[r²SCAN] HfTiN2 in P4/nmm (remark: doubtful: it includes the strain energy of another functional's geometry): formation energy = -1.96 eV/atom
[r2SCAN+rVV10] RbScSe2 in C2/c: formation energy = -1.74 eV/atom
[HSE06] Ca4MgHgP4 in Cm: formation energy = -1.05 eV/atom
[r²SCAN] YSiTe in Pnma: formation energy = -0.93 eV/atom
[r²SCAN] RuBeP in P4/nmm: formation energy = -0.24 eV/atom
[optB88-vdW] Ti2CN in P-6m2: formation energy = -1.32 eV/atom
[r2SCAN+rVV10] LiTlO2 in R-3m: formation energy = -1.28 eV/atom
[r2SCAN+rVV10] AgHgTeCl in P4/nmm: formation energy = -0.33 eV/atom
[r²SCAN] LiCd4Bi3 in R-3m: formation energy = -0.09 eV/atom
[r²SCAN] CePtIn2 in Cmcm: formation energy = -0.85 eV/atom
[r2SCAN+U] (H3O)V4O10 in Pc: formation energy = -1.98 eV/atom
[r2SCAN+U] ZnFeO3 in R3: formation energy = -1.43 eV/atom
[r2SCAN+rVV10] Cs2NiO3 in C2/m: formation energy = -1.30 eV/atom
[r2SCAN+rVV10] AuAlS2 in Fdd2: formation energy = -0.72 eV/atom
[r2SCAN+U] NiCo2MnO6 in R3: formation energy = -1.38 eV/atom
[r²SCAN] LaOsH6 in P-1: formation energy = -0.26 eV/atom
[r2SCAN+rVV10] thallium fluoride in Pbcm: formation energy = -1.89 eV/atom; vs observed: formation enthalpy -324.7 kJ/mol (298 K)
[r²SCAN] KLi3Hg2 in P6/mmm: formation energy = -0.23 eV/atom
[r²SCAN] Sc2SnTe in P-6m2: formation energy = -1.00 eV/atom
[PET-OMAD-S (machine-learned potential)] Si4Ge3C in P-43m: formation energy = 0.16 eV/atom
[r2SCAN+rVV10] lead hexafluorozirconate in P2/c: formation energy = -3.56 eV/atom
[MACE-MPA-0 (machine-learned potential)] La3ScN in Pm-3m: formation energy = -0.51 eV/atom
[r²SCAN] LuRu2Si2 in I4/mmm: formation energy = -0.93 eV/atom
[r²SCAN] Cs4P2O7 in Cm: formation energy = -2.37 eV/atom
[r2SCAN+rVV10] KAuSn2 in I-42m: formation energy = -0.23 eV/atom
[r2SCAN+rVV10] ZnB2Se4 in I-4: formation energy = -0.34 eV/atom
[LAK] Ti2Ag in I4/mmm (remark: doubtful: it includes the strain energy of another functional's geometry): formation energy = 0.09 eV/atom; vs observed: formation enthalpy -6.901 kJ/mol, or -0.02384 eV/atom (powder, direct synthesis calorimetry)
[r²SCAN] LiFeAl2 in P4/mmm: formation energy = -0.18 eV/atom
[r2SCAN+rVV10] NiIrPS3 in P2_1: formation energy = -0.59 eV/atom
[r2SCAN+rVV10] InSbO4 in Cmmm: formation energy = -1.77 eV/atom
[r2SCAN+rVV10] Cs2SrCl4 in I4/mmm: formation energy = -2.47 eV/atom
[r²SCAN] La6Mn4Co9Sb in I4/mcm: formation energy = -0.21 eV/atom